- SrCa (space group P4/nmm): DFT (r2SCAN) volume 50 Å³ per atom
- Y2ScInN4 (space group I-4m2): DFT (r2SCAN) volume 13 Å³ per atom
- Hg2Zn3Se4Te (space group R3m), at p = 8 GPa: DFT (r2SCAN) volume 24 Å³ per atom
- CuCdAuSiTe4 (space group I-4): HSE06+D3 volume 28 Å³ per atom
- Dy3GaO6 (space group Cmc21): DFT (r2SCAN) volume 13 Å³ per atom; vs lab value: volume = 13.43 Å³/atom (diffraction)
- SnCu (space group Cmcm): DFT (r2SCAN) volume 18 Å³ per atom; vs lab value: SnCu (P63/mmc): volume = 19.33 Å³/atom (diffraction)
- PtTeSe (space group Pmn21): r²SCAN+SOC volume 23 Å³ per atom
- Cs3F2Cl (space group P-3m1): PET-MAD-S 1.6 (machine-learned potential) volume 31 Å³ per atom